| Element | Electron affinity (eV) |
|---|---|
| rhenium | 0.060 |
| osmium | 1.08 |
| iridium | 1.56 |
| platinum | 2.13 |
| gold | 2.31 |
| mercury | unbound |